Computed values

r²SCAN gives celestine (strontium sulfate) (Pnma) a V_zz at the Sr nucleus of 4.44 ×10²¹ V/m², an EFG asymmetry (Sr) of 0.78, a Sr NQCC (absolute value) of 32.7 MHz, a Sr NQR frequency ν_NQR (highest line) of 5.18 MHz, a V_zz at the S nucleus of -0.60 ×10²¹ V/m² and an EFG asymmetry (S) of 0.88. In the lab, it shows a field gradient asymmetry of 0.7 (for Sr, by solid-state NMR, on a powder), a quadrupole coupling of 28.3 MHz (for Sr, for ⁸⁷Sr, by solid-state NMR, on a powder) and a field gradient asymmetry of 0.84 (for S, give or take 0.1, by solid-state NMR).